DFT results

[r2SCAN+rVV10] Y4SnTe3 (I4/mmm, no. 139): states at the Fermi level per eV per atom of its element (Y 4d) = 0.63, states at the Fermi level per eV per atom of its element (Sn 5s) = 0.004, states at the Fermi level per eV per atom of its element (Sn 5p) = 0.13, states at the Fermi level per eV per atom of its element (Te 5s) = 0.005, states at the Fermi level per eV per atom of its element (Te 5p) = 0.065
[r2SCAN with HSE06's shift] melt-quenched amorphous Ge0.16Te0.2Se0.64 (remark: a learned potential made the glass): refractive index at 1550 nm = 2.884
[DFT-r2SCAN] EuGa (C2/m, no. 12): elastic constant (C44) = 7.7 GPa, elastic constant (C55) = 31.6 GPa, elastic constant (C66) = 19.9 GPa, elastic constant (C15) = 1.0 GPa, elastic constant (C25) = -6.5 GPa, elastic constant (C35) = 11.1 GPa
[HSE06 with spin–orbit coupling] cubic SrGeO3, mobile electrons: Seebeck coefficient at 300 K (doping 1e+18 per cm³) = -289 μV/K, Seebeck coefficient at 300 K (doping 1e+19 per cm³) = -117 μV/K, Seebeck coefficient at 300 K (doping 1e+20 per cm³) = -30 μV/K
[DFT-r2SCAN] Lu2Pd2In (P4/mbm) (remark: metallic, and in good metals electrons carry most of the heat): bulk over shear modulus = 2.69, longitudinal sound speed = 3.73 km/s, transverse sound speed = 1.86 km/s, mean sound speed = 2.09 km/s, Debye temperature = 226 K, minimum lattice thermal conductivity = 0.55 W/(m K) [observed: Debye temperature 190 K (polycrystal, calorimetric, low-temperature specific heat)]
[r2SCAN+rVV10] Cu3Al (001) [Pmmn] on NbPd3 (112) [I4/mmm]: work of separation = 3.57 J/m², shortest distance across = 2.45 Å, contact potential = -0.52 eV
[DFT-PBEsol] Nb2Ru2CN (Imma): transverse speed of sound in a polycrystal = 4.210 km/s, elastic Debye temperature = 610.4 K
[DFT (LDA)] ZnS (P63mc), +3% biaxial strain in the (0001) plane, other dimensions held: calculated band gap = 1.5 eV [observed: unstrained ZnS (sphalerite, F-43m): band gap 3.6 eV (at Γ)]
[DFT-r2SCAN] YCo2Zn5 (Immm, no. 71): interband ε2 (3 eV) = 10, interband ε2 (5 eV) = 7.4
[DFT-r2SCAN] Sr2MgRhO5 (Cmc2_1, no. 36): site moments (Rh) = 0.50 μB
[DFT-PBEsol] AlGa2N2P (Imm2, no. 44): shear modulus (Hill average) = 78.50 GPa, Young's modulus (Hill average) = 198.3 GPa, Poisson's ratio (Hill average) = 0.263, Vickers hardness (empirical estimate) = 11.85 GPa, longitudinal speed of sound in a polycrystal = 7.318 km/s, transverse speed of sound in a polycrystal = 4.149 km/s
[r2SCAN with HSE06 band edges] Ba2MgB6O12 (R-3, no. 148), Be replacing B (remark: further charges may be stable): emission width at 300 K (electron capture at charge 0) = 0.75 eV
[DFT-r2SCAN] YMgCrS4 (Imma): largest spin moment within a sphere = 2.81 μB, best other order less best altermagnet = -24 meV per magnetic atom
[r2SCAN+rVV10] NiAgZnBi2 (Cm): net moment = 0.0 μB per atom
[DFT-r2SCAN] TiCuB (Cmcm): unscreened plasma energy of free electrons = 3.80 eV, least unscreened plasma energy over polarisations = 1.95 eV, lowest plasmon = 18.51 eV, sunlight absorbed by an opaque piece = 48 %, daylight through a 10 nm film = 21 %, width of hyperbolic range = 0.14 eV
[r2SCAN+rVV10] R-3m Sr2NI(10-14) on Pm-3m BaSnO3(110): work of separation = 0.853 J/m², shortest distance across = 2.42 Å, interface dipole = -0.941 eV
[r2SCAN+rVV10] Nb3SeBr6Cl (P3m1): energy above hull = 9 meV/atom, cohesive energy = 4.23 eV/atom, density = 5.18 g/cm³
[DFT-r2SCAN] Ca4Al6O12Te (I-43m): calculated band gap = 3.7 eV
[vdW-DF-cx] CrF2 (P2_1/c, no. 14): net moment = 1.3 μB per atom
[DFT-r2SCAN] TiCo3 (R-3m): net moment = 0.8 μB per atom
[PET-OMat-S (machine-learned potential)] KTlS3 (Cmc21): energy of formation = -0.5 eV per atom
[G0W0 from r2SCAN, plus r2SCAN's shift by spin-orbit coupling] Cs3Nb2AsSe11 (Cc, no. 9), geometry from r2SCAN plus rVV10 nonlocal correlation: calculated least direct gap = 2.48 eV
[DFT-HSE06] CaLaAsTe (R3m, no. 160), at the lattice parameters of CaLaAsSe: calculated band gap = 1.0 eV
[WC] rock-salt AgBr (Fm-3m, no. 225): energy of formation = -0.4 eV per atom [observed: formation enthalpy -100.37 kJ/mol (298 K)]
[DFT-PBEsol] Ba2LaZrO6 (C2/m, no. 12), -2.4% uniaxial strain parallel to [010]: lowest optical phonon at the zone centre (negative if imaginary) = 75.66 cm⁻¹
[r2SCAN+U+rVV10 shifted to the HSE06 gap] C10H16CoO10 (P-1, no. 2): refractive index at 589 nm (at 49° from a) = 1.51, refractive index at 589 nm (at 37° from c) = 1.78, refractive index at 589 nm (at 42° from a) = 1.81
[DFT-r2SCAN] La6CoRh2Ir (R3, no. 146): colour CIELAB (L*) = 76, colour CIELAB (a*) = -1, colour CIELAB (b*) = 1, colour CIELAB (C*) = 1
[DFT-r2SCAN] CrHf2S4 (C2/m, no. 12): mean Bader charge (Cr) = 1.15 e, mean Bader charge (Hf) = 1.99 e, mean Bader charge (S) = -1.29 e
[r2SCAN+rVV10] claudetite II (As2O3) (P2_1/c, no. 14): electron mass (at 10° from a) = 0.62 m_e, electron mass (along b) = 1.1 m_e, electron mass (at 10° from the normal to the ab plane) = 2.4 m_e
[r2SCAN+rVV10] SiCl4 (P2_1/c, no. 14): distance to the next valence band = 0.00 eV
[DFT-r2SCAN] CuAl2Se3S (P1, no. 1): bulk over shear modulus = 2.43, longitudinal sound speed = 3.96 km/s, transverse sound speed = 2.04 km/s, mean sound speed = 2.28 km/s, Debye temperature = 239 K, minimum lattice thermal conductivity = 0.55 W/(m K)
[r2SCAN shifted to the HSE06 gap] Cs2GdYO4 (P-3m1, no. 164): onset of direct absorption at 1 per μm = 4.54 eV, calculated onset above band gap = 0.34 eV, onset of direct absorption at 10 per μm = 5.65 eV, direct absorption at 589 nm = 0.00 per μm, efficiency of an ideal solar cell 0.5 μm thick by direct absorption = 0.0 %